Calculated properties

formula  symmetry  functional  result  experimental value
Ba2Mn2S5  C2/m  r²SCAN  pressure coefficient of the band gap dE_g/dP 23.7 meV/GPa; calculated dE_g/d ln V -1.12 eV; calculated logarithmic volume derivative of the minimum direct bandgap -1.71 eV; d ln M/d ln V 0.32; bulk modulus (K) 47.4 GPa  -
EuBr2 (europium(II) bromide)  P4/n  r2SCAN+rVV10  pressure coefficient of the band gap dE_g/dP -111 meV/GPa; calculated dE_g/d ln V 3.25 eV; calculated logarithmic volume derivative of the minimum direct bandgap 3.21 eV; d ln M/d ln V 0.00; bulk modulus (K) 29.2 GPa  -
Li4SrP2  R-3m  r²SCAN  pressure coefficient of the band gap dE_g/dP -17.3 meV/GPa; calculated dE_g/d ln V 0.76 eV; calculated logarithmic volume derivative of the minimum direct bandgap -1.26 eV; bulk modulus (K) 44.1 GPa  -
CaCr(CO3)2  P-1  r2SCAN+U  pressure coefficient of the band gap dE_g/dP -72.4 meV/GPa; calculated dE_g/d ln V 5.49 eV; calculated logarithmic volume derivative of the minimum direct bandgap 5.85 eV; d ln M/d ln V 0.13; bulk modulus (K) 75.8 GPa  -
HgBeS2  I-42d  r²SCAN  pressure coefficient of the band gap dE_g/dP 35.6 meV/GPa; calculated dE_g/d ln V -2.71 eV; calculated logarithmic volume derivative of the minimum direct bandgap -2.71 eV; bulk modulus (K) 76.1 GPa  -
CoGe(BO3)2  R-3  r2SCAN+U  pressure coefficient of the band gap dE_g/dP -0.5 meV/GPa; calculated dE_g/d ln V 0.09 eV; calculated logarithmic volume derivative of the minimum direct bandgap 0.09 eV; d ln M/d ln V -0.01; bulk modulus (K) 177 GPa  -
SnWO4 (tin tungstate)  P2_13  r²SCAN  pressure coefficient of the band gap dE_g/dP -111 meV/GPa; calculated dE_g/d ln V 2.16 eV; calculated logarithmic volume derivative of the minimum direct bandgap 2.06 eV; bulk modulus (K) 19.4 GPa  bulk modulus = 22.9 GPa (powder, synchrotron XRD in a diamond-anvil cell)
MgTe2O5  Pbcn  r²SCAN  pressure coefficient of the band gap dE_g/dP -18.6 meV/GPa; calculated dE_g/d ln V 1.21 eV; calculated logarithmic volume derivative of the minimum direct bandgap 1.21 eV; bulk modulus (K) 65.2 GPa  -
Be2SeS  I-42d  r²SCAN  pressure coefficient of the band gap dE_g/dP -22.3 meV/GPa; calculated dE_g/d ln V 1.96 eV; calculated logarithmic volume derivative of the minimum direct bandgap 1.96 eV; bulk modulus (K) 88.1 GPa  -
Ba4SiAs4  P-43n  r2SCAN+rVV10  pressure coefficient of the band gap dE_g/dP -22.6 meV/GPa; calculated dE_g/d ln V 0.95 eV; calculated logarithmic volume derivative of the minimum direct bandgap 0.72 eV; bulk modulus (K) 41.8 GPa  -
La2OSe2  P2_1/c  r²SCAN  pressure coefficient of the band gap dE_g/dP -9.7 meV/GPa; calculated dE_g/d ln V 0.70 eV; calculated logarithmic volume derivative of the minimum direct bandgap 0.22 eV; bulk modulus (K) 72.2 GPa  -
AgAuP3  C2/m  r²SCAN  pressure coefficient of the band gap dE_g/dP -50.9 meV/GPa; calculated dE_g/d ln V 3.80 eV; calculated logarithmic volume derivative of the minimum direct bandgap 3.44 eV; bulk modulus (K) 74.6 GPa  -
CuPF6 (copper(I) hexafluorophosphate)  Fm-3m  r²SCAN  pressure coefficient of the band gap dE_g/dP -12.5 meV/GPa; calculated dE_g/d ln V 0.54 eV; calculated logarithmic volume derivative of the minimum direct bandgap 0.54 eV; bulk modulus (K) 43.0 GPa  -
(NH4)2CuCl4·2H2O  P4_2/mnm  r2SCAN+rVV10  pressure coefficient of the band gap dE_g/dP -89.9 meV/GPa; calculated dE_g/d ln V 2.35 eV; calculated logarithmic volume derivative of the minimum direct bandgap 2.42 eV; d ln M/d ln V 0.06; bulk modulus (K) 26.2 GPa  -
La3BeVS7  P6_3  r²SCAN  pressure coefficient of the band gap dE_g/dP -24.0 meV/GPa; calculated dE_g/d ln V 1.42 eV; calculated logarithmic volume derivative of the minimum direct bandgap 1.11 eV; d ln M/d ln V 0.08; bulk modulus (K) 59.3 GPa  -
Cu3PS4  I-42m  r²SCAN  pressure coefficient of the band gap dE_g/dP 22.6 meV/GPa; calculated dE_g/d ln V -2.00 eV; calculated logarithmic volume derivative of the minimum direct bandgap -2.62 eV; bulk modulus (K) 88.7 GPa  -
Lu2CdS4  Fd-3m  r²SCAN  pressure coefficient of the band gap dE_g/dP -18.1 meV/GPa; calculated dE_g/d ln V 1.30 eV; calculated logarithmic volume derivative of the minimum direct bandgap 1.30 eV; bulk modulus (K) 71.6 GPa  -
Sc3VO6  R-3  r2SCAN+U  pressure coefficient of the band gap dE_g/dP -4.3 meV/GPa; calculated dE_g/d ln V 0.81 eV; calculated logarithmic volume derivative of the minimum direct bandgap 0.65 eV; d ln M/d ln V 0.10; bulk modulus (K) 188 GPa  -
SrP2  P2_1/c  r²SCAN  pressure coefficient of the band gap dE_g/dP -56.3 meV/GPa; calculated dE_g/d ln V 2.34 eV; calculated logarithmic volume derivative of the minimum direct bandgap 2.39 eV; bulk modulus (K) 41.6 GPa  -
(C2H10N2)Br2  C2/m  r2SCAN+rVV10  pressure coefficient of the band gap dE_g/dP 92.1 meV/GPa; calculated dE_g/d ln V -1.72 eV; calculated logarithmic volume derivative of the minimum direct bandgap -1.01 eV; bulk modulus (K) 18.6 GPa  -
MgIn2Se2S2  R-3m  r2SCAN+rVV10  pressure coefficient of the band gap dE_g/dP 49.1 meV/GPa; calculated dE_g/d ln V -1.64 eV; calculated logarithmic volume derivative of the minimum direct bandgap -1.60 eV; bulk modulus (K) 33.4 GPa  -
AsPO4  P2_1/m  r2SCAN+rVV10  pressure coefficient of the band gap dE_g/dP -79.3 meV/GPa; calculated dE_g/d ln V 2.85 eV; calculated logarithmic volume derivative of the minimum direct bandgap 1.41 eV; bulk modulus (K) 36.0 GPa  -
BaSrSi  Pnma  r²SCAN  pressure coefficient of the band gap dE_g/dP -30.7 meV/GPa; calculated dE_g/d ln V 0.73 eV; calculated logarithmic volume derivative of the minimum direct bandgap 0.73 eV; bulk modulus (K) 23.7 GPa  -
Ca3SeO6  R-3  r²SCAN  pressure coefficient of the band gap dE_g/dP 54.8 meV/GPa; calculated dE_g/d ln V -6.41 eV; calculated logarithmic volume derivative of the minimum direct bandgap -7.10 eV; bulk modulus (K) 117 GPa  -